When MnW3Hf2 in R-3m (lattice fixed to that of Hf2Cr3Mn) is calculated with MACE-MPA-0 (machine-learned potential), the lowest optical phonon at the zone centre (negative if imaginary) is 90.32 cm⁻¹.

Experiment gives SiC (P63mc) a volume of 10.36 Å³/atom (6-layer polytype, diffraction). When 6H-SiC in P63mc is calculated with HSE06+D3, the volume is 10.1 Å³/atom.

When InAg3Ba3Te6 in Cmc2_1 is calculated with r²SCAN+rVV10, the distance to the next valence band is 0.09 eV.

We ran r²SCAN+rVV10 on Sn0.69Ga0.31O1.845 glass (remark: a learned potential made the glass) and found that its mean Born charge (Ga) is 3.09 e, its mean Born charge (O) is -2.05 e and its mean Born charge (Sn) is 4.10 e.

When valence-band holes in CdMg2TeSe2 in Cmc2_1 is calculated with r²SCAN + spin-orbit coupling, the highest power factor over relaxation time (300 K) is 7.2 ×10¹⁰ W/(m K² s), the highest power factor over relaxation time (600 K) is 15 ×10¹⁰ W/(m K² s) and the highest power factor over relaxation time (900 K) is 20 ×10¹⁰ W/(m K² s).

When Pd4MgSc5 in P4/mmm is calculated with DFT-r2SCAN, the resistivity times mean free path along worst axis is 12.1 ×10⁻¹⁶ Ω m².

When Sc2BiSbO8 in P2/c is calculated with an optimally tuned hybrid (PBE-based, with a spin-orbit correction), the computed excess of the least direct gap over the band gap, by the optimally tuned hybrid is 0.00 eV.

We ran DFT-PBEsol on L12 Pd3Ti in Pm-3m and found that its lowest optical phonon at the zone centre (negative if imaginary) is 143.8 cm⁻¹, its electron-phonon coupling constant λ is 0.069 and its electrons' mean free path at 300 K is 44.82 nm.